At the HSE06 level, Ca2CoSi2O7 in P-421m shows a calculated direct gap Eg^dir of 4.54 eV.
At the HSE06 level, Sr3IrO6 in P1 shows a calculated direct gap Eg^dir of 1.92 eV.
At the HSE06 level, PtC10N2H8Cl4 in P-1 shows a calculated direct gap Eg^dir of 3.67 eV, a calculated band gap including spin-orbit coupling of 3.43 eV and a calculated smallest same-k valence-to-conduction gap with SOC of 3.43 eV.
At the HSE06 level, Ca2Pd(PO4)2 in C2/m shows a calculated direct gap Eg^dir of 3.68 eV and a calculated band gap including spin-orbit coupling of 3.65 eV.
At the HSE06 level, Sn3Ge19Si4 in C2 shows a calculated direct gap Eg^dir of 1.06 eV and a calculated band gap including spin-orbit coupling of 0.81 eV.
According to r2SCAN+rVV10, BS in P-3m1 has a calculated direct gap Eg^dir of 3.44 eV.
According to HISS, γ-Ag2WO4 (r2SCAN-optimized structure) has a calculated direct gap Eg^dir of 4.13 eV. When it is measured, the band gap is 3.21 eV (powder, diffuse reflectance).
At the HSE06 level, Li2MnSiS4 in I-4 shows a calculated direct gap Eg^dir of 4.05 eV.
According to GW (G0W0 from r2SCAN), SrGeF6 in R-3 has a calculated direct gap Eg^dir of 11.72 eV, a spectral weight of the quasiparticle peak at the VBM of 0.82, a Z_CBM of 0.89, a calculated band gap including spin-orbit coupling of 11.54 eV and a calculated smallest same-k valence-to-conduction gap with SOC of 11.71 eV.
At the HSE06 level, ReF6 in Pnma shows a calculated direct gap Eg^dir of 1.82 eV.
At the HSE06 level, RhGeSbO6 in P-31c shows a calculated direct gap Eg^dir of 2.90 eV, a calculated band gap including spin-orbit coupling of 2.82 eV and a calculated smallest same-k valence-to-conduction gap with SOC of 2.92 eV.
According to HSE06, Co3Fe4(PO4)6 in P-1 has a calculated direct gap Eg^dir of 2.75 eV.
At the HSE06 level, CmCl3 in P63/m shows a calculated direct gap Eg^dir of 5.61 eV and a calculated band gap including spin-orbit coupling of 5.26 eV.
At the HSE06 level, K5TaO4Cl2 in Amm2 shows a calculated direct gap Eg^dir of 5.31 eV, a calculated band gap including spin-orbit coupling of 5.27 eV and a calculated smallest same-k valence-to-conduction gap with SOC of 5.31 eV.
According to r2SCAN, LuMnO3 in P63cm has a calculated direct gap Eg^dir of 1.01 eV. Measurements on LuMnO3 (P63cm) find a smallest direct gap of 1.5 eV (film, direct Tauc plot).
At the HSE06 level, La4Mn5Si4O22 in C2/m shows a calculated direct gap Eg^dir of 2.48 eV.